Simulation summary

We ran r²SCAN on Mg6AgAl (I4/mmm) and found that its incompressibility is 47 GPa.
When Mn3Fe5 (Cmmm) is calculated with PBEsol+DMFT at 600 K with a fixed double counting, the magnetic-ion share of the DMFT DOS at the gap edge where that share is smaller (0 if gapless or if a wide band sets the gap) is 0.00 % and the DMFT lasting moment m averaged over the Mn sites is 2.77 μB.
When YLuNbAsO8 (I-4m2) is calculated with LDA+U, the m_h* (harmonic average over directions) is 3.679 m_0.
When Co1 Cu1 Ni2 Pt4 (#99) is calculated with HSE, the calculated bandgap is 0.00 eV.
We ran r²SCAN on Cu5 Rh3 (#166) (remark: metallic, and in good metals electrons carry most of the heat) and found that its K/μ is 2.73, its speed of sound (longitudinal) is 5.31 km s⁻¹, its transverse speed of sound is 2.63 km s⁻¹, its average sound velocity is 2.95 km s⁻¹, its Debye temperature (Θ_D) is 378 K and its glass limit of κ_lat is 1.1 W/m·K.
When holes in SrBAsO5 (P3121) is calculated with r2SCAN+SOC, the thermoelectric power (TEP) at 300 K with doping of 1e+18 per cubic centimetre is 692 uV/K, the thermoelectric power (TEP) at 300 K with doping of 1e+19 per cubic centimetre is 494 uV/K, the thermoelectric power (TEP) at 300 K with doping of 1e+20 per cubic centimetre is 296 uV/K and the thermoelectric power (TEP) at 300 K with doping of 1e+21 per cubic centimetre is 89 uV/K.
When Co1 Ni2 Pd3 (#59) is calculated with r²SCAN, the magnetization M is 0.78 μ_B/atom.
We ran r2SCAN+D4 on Ca1 S4 Se1 Zn4 (#160) and found that its conduction-band effective mass is 0.20 m_0.
We ran HSE on W (Pm-3n) and found that its average DOS within approximately ±0.2 eV of the Fermi level is 0.216 states/eV per atom.
When O6 Rb1 S1 V1 (#19) is calculated with r²SCAN (remark: signs depend on the cell's orientation), the 63 component of the linear electro-optic tensor r is -0.52 pm/V, the 41 component of the linear electro-optic tensor r is -0.47 pm/V and the 52 component of the linear electro-optic tensor r is -0.13 pm/V.
When Si1 Sr1 Zn1 (#194) is calculated with r²SCAN, the L* is 74, the color coordinate a* is -4, the b* value is 18 and the C*_ab is 19.
When Au2 Ni2 O6 Te1 (#12) is calculated with HSE12s (remark: not the ground state), the largest atomic spin magnetic moment is 1.754 μB.
When fcc nickel (-1.5% uniaxial deformation along [111]) is calculated with r²SCAN, the average volume per atom is 10.4 A^3/atom. When unstrained Ni (Fm-3m) is measured, the volume is 10.94 Å³/atom (293 K, diffraction).
When C5 Ti8 (#166) (calculated at 300 K) is calculated with r²SCAN (remark: metallic, and in good metals electrons carry most of the heat; the lattice part leaves out scattering by electrons, so may be too high), the electronic thermal conductivity from the Wiedemann–Franz law at 300 K is 17 W/m·K, the κ_L is 42 W/m·K, the phonon thermal conductivity of the isotopically pure crystal is 45 W/m·K, the polycrystalline lattice thermal conductivity (100 nm grain size) is 18 W/m·K, the lattice thermal diffusivity α_L is 17 mm²/s, the volumetric heat capacity at constant volume is 2.46 MJ/(m³ K) and the heat-capacity-weighted mean anharmonic linewidth relative to frequency (%) is 0.44.
We ran r2SCAN+rVV10 on Bi6 I12 Pb1 Pt1 (#148) and found that its linear pressure coefficient of E_g is -54.2 meV/GPa, its calculated change in band gap per unit volumetric strain is 0.77 eV, its calculated logarithmic volume derivative of the minimum direct bandgap is 0.97 eV and its hydrostatic bulk modulus is 14.2 GPa.
When Pnnm RuP2(010) on Cmcm Ta3N5(001) is calculated with r2SCAN+rVV10, the work of separation is 1.80 J/m2, the minimum distance across the interface d_min is 1.67 Å and the potential step due to the interface dipole is 1.80 eV.